First-principles data

Within PBEsol, Mg₂SrSb₂ in P3̄m1 (at the lattice parameters of SrMg₂Bi₂) is found to have a calculated band gap of 0.90 eV. HgBiF₃ in R3m was studied in HSE06, where its calculated band gap equals 3.22 eV. Ba₂LiNaF₆ in Fm3̄m was studied in HSE06, where its calculated band gap equals 8.51 eV. elpasolite LaNaCs₂F₆ in Fm3̄m was studied in DD-r²SCANH with spin-orbit coupling, where its calculated band gap equals 11.87 eV. KLiZn3O4 in Cm was studied in HSE06, where its calculated band gap equals 3.32 eV. HgMg₂SSe₂ in I4̄m2 (at the lattice parameters of Cd₂HgSSe₂) was studied in r²SCAN, where its calculated band gap equals 1.39 eV. SrMg2(PO4)2 in P-3 was studied in r²SCAN, where its calculated band gap equals 5.54 eV. CdZnSe2 in P3m1 was studied in HSE06, where its calculated band gap equals 1.79 eV. In the lab, CdZnSe2 (alloy, F-43m) shows a band gap of 2.1 eV (experimental value quoted from Adachi's 2009 compilation). Within r²SCAN, Ga₄B₃O₉F₃ in P2 is found to have a calculated band gap of 4.84 eV. Within HSE06, CsCoO2 in I-42d is found to have a calculated band gap of 2.97 eV. Within HSE06, ZnBe2S3 in Cc is found to have a calculated band gap of 4.10 eV. Within WC, Al₃AsSb₂ in P3m1 (biaxial ε∥ = -3%, (101̄0) plane) is found to have a calculated band gap of 0.22 eV. TiSnPb₂O₆ in Imm2 was studied in HSE06, where its calculated band gap equals 3.85 eV. Within r²SCAN+rVV10, ZrIn₂S₄Cl₂ in C2/m is found to have a calculated band gap of 1.45 eV. Within HSE06, Bi₂SeS₂ in P3̄m1 is found to have a calculated band gap of 1.55 eV. In₂Mg₂Li in Immm was studied in r²SCAN, where its calculated band gap equals 0.00 eV. MoW₃S₈ in Imm2 (biaxial ε∥ = +2%, (010) plane) was studied in PBE+D3(BJ), where its calculated band gap equals 0.70 eV. Experimentally, Mo0.25W0.75S2 (alloy, P63/mmc) has an optical gap of 1.9 eV (1 layer, reflectance contrast at room temperature). hexagonal diamond Si in P63/mmc (+0.75% shear strain between [1-100] and [11-20]) was studied in PBE, where its calculated band gap equals 0.33 eV. In the lab, unstrained Si (4-layer polytype, P63/mmc) shows a band gap of 1.2 eV (optical transmission). In₃Lu₂Cs in I4/mmm (non-spin-polarized) was studied in PBE, where its calculated band gap equals 0.00 eV. δ′-Al₃Li in Pm3̄m was studied in optB88-vdW, where its calculated band gap equals 0.00 eV. YLiTeSe in R3m was studied in HSE06, where its calculated band gap equals 1.79 eV. Within HSE06, wurtzite boron phosphide in P6₃mc is found to have a calculated band gap of 1.68 eV. Experimentally, BP (F-43m) has a band gap of 2.1 eV. Within DD-r²SCANH with spin-orbit coupling, NH4In2I3 in Amm2 is found to have a calculated band gap of 2.38 eV. GaCs₂H₃ in P6₃mc was studied in HSEsol, where its calculated band gap equals 2.52 eV.